PET-OMAD-S (machine-learned potential) gives WV₃Ta₂ (space group #166) (remark: without LO-TO splitting) a highest-frequency Γ mode without LO–TO splitting of 394 cm^-1. PBEsol gives U2OsC2 (space group I4/mmm) (remark: without LO-TO splitting) a highest-frequency Γ mode without LO–TO splitting of 636 cm^-1. HSE06 predicts that ZnCoHf (space group #63) (+1.5% uniaxial deformation along [100], cell otherwise fixed) (remark: without LO-TO splitting) has a highest-frequency Γ mode without LO–TO splitting of 260 cm^-1. PBEsol predicts that CdCaAsH (space group #186) (+1% [112̄0] uniaxial strain) (remark: without LO-TO splitting) has a highest-frequency Γ mode without LO–TO splitting of 1330 cm^-1. r²SCAN predicts that Sn₂CdMgP₂As₂ (space group #1) (-1.5% [100] uniaxial strain) (remark: without LO-TO splitting) has a highest-frequency Γ mode without LO–TO splitting of 357 cm^-1. r²SCAN predicts that NaLiGeF₆ (space group #149) (remark: without LO-TO splitting) has a highest-frequency Γ mode without LO–TO splitting of 616 cm^-1. PBEsol predicts that bismuth oxytelluride (Bi₂O₂Te) (space group #139) (+3% [001] uniaxial strain) (remark: without LO-TO splitting) has a highest-frequency Γ mode without LO–TO splitting of 398 cm^-1. HSE06 gives InPdHf₂ (space group #123) (remark: without LO-TO splitting) a highest-frequency Γ mode without LO–TO splitting of 150 cm^-1. PBEsol predicts that Li2AgAsS4 (space group I-42m) (remark: without LO-TO splitting) has a highest-frequency Γ mode without LO–TO splitting of 405 cm^-1. r²SCAN gives ZnSO4·H2O (space group C2/c) (remark: without LO-TO splitting) a highest-frequency Γ mode without LO–TO splitting of 3303 cm^-1. PBEsol gives AlB₄N₅ (space group #82) ((001) biaxial strain, ε = +4.5%) (remark: without LO-TO splitting) a highest-frequency Γ mode without LO–TO splitting of 969 cm^-1. r²SCAN+U gives MoLaO₄ (space group #15) (remark: without LO-TO splitting) a highest-frequency Γ mode without LO–TO splitting of 786 cm^-1. r²SCAN gives zincblende gallium(III) nitride (space group #216) (+1.5% [111] uniaxial strain) (remark: without LO-TO splitting) a highest-frequency Γ mode without LO–TO splitting of 545 cm^-1. In the lab, unstrained GaN (F-43m) shows a highest zone-centre phonon of 552 cm⁻¹. r²SCAN+rVV10 gives ZnSrBaS₃ (space group #62) (remark: without LO-TO splitting) a highest-frequency Γ mode without LO–TO splitting of 335 cm^-1. PET-OMat-S (machine-learned potential) gives B₅N₄Sb (space group #44) (with the lattice vectors of B₅N₄As) (remark: without LO-TO splitting) a highest-frequency Γ mode without LO–TO splitting of 1115 cm^-1. r²SCAN+rVV10 predicts that AgCd2InS4 (space group Cm) (remark: without LO-TO splitting) has a highest-frequency Γ mode without LO–TO splitting of 329 cm^-1.